First-principles data

Crystal, Space group, Case, Theory, Remark, Calculated band gap [eV], experimental value
C₆H₁₂S₂, "P-1, No. 2", P = 1 GPa, GLLB-SC, -, 3.89, -
(010) Sn₅BiSe₆ surface, "C2/m, No. 12", slab thickness = 18.6 Å, r2SCAN+SOC, -, 0.00, -
SrSn₂Br₅Cl, "Cm, No. 8", -, B1WC, -, 3.39, -
InAlSe2Te, Cm, -, LDA, -, 0.00, -
NaVO₂, "C2/m, No. 12", -, HSE06, -, 2.47, -
Ce₂PrTbN₄, "P2/m, No. 10", -, HSE06, 4f levels left out, 0.00, -
PuIr₂Si₂, "P4/nmm, No. 129", +2.25% uniaxial strain parallel to [110], MS-PBEl, not the ground state, 0.00, -
BaZnGa₂Al, "I-4m2, No. 119", -2% uniaxial strain parallel to [001], r2SCAN+SOC, -, 0.00, -
MgScInAl, "Pmmm, No. 47", -, HSE06, -, 0.00, -
La4Ru2Pd, Fdd2, -, r2SCAN, -, 0.00, -
LaAuZn, "Pnma, No. 62", in the CaAuZn lattice, PBEsol, -, 0.00, -
LaRu2SiAs, I4mm, at 2 GPa, r2SCAN+SOC, -, 0.00, -
Ag₂SiO₃, "P2₁2₁2₁, No. 19", +1.5% isotropic strain within the (001) plane, B3LYP, -, 2.46, -
Ni₂MnFe, "Pmma, No. 51", "SL with (m, n) = (2, 2)", r2SCAN-L, not the ground state, 0.00, -
Fe₄O₃F₅, "Pc, No. 7", -, HSE06, -, 1.59, -
BaPb₂Te₃, "P-3m1, No. 164", "+1% (0001) biaxial strain, out-of-plane dimension fixed", GLLB-SC, -, 2.33, -
TaCu2, Fd-3m, -, r2SCAN, -, 0.00, -
ZnSnAs₂, "Amm2, No. 38", -, r2SCAN0, -, 0.79, ZnSnAs2 (I-42d): band gap = 0.73 eV
Tl3ThF7, Cm, -, HSE06, -, 5.19, -
Ag2GeS3, Cc, -, r2SCAN, -, 0.88, "Ag2GeS3 (Cmc21): band gap = 2.04 eV (powder, UV-vis diffuse reflectance)"
Sn4SSe3, R-3m, -3.6% uniaxial strain along [1-100], HSE06, -, 0.00, "unstrained Sn4SSe3 (alloy, Pnma): band gap = 0.99 eV (77 K)"
K₂HgNpCl₆, "R3, No. 146", -, HSE06, -, 2.55, -
NbAl, "Cmmm, No. 65", -, r2SCAN, -, 0.00, -
LuHO, "F-43m, No. 216", -, HSE06, -, 5.04, -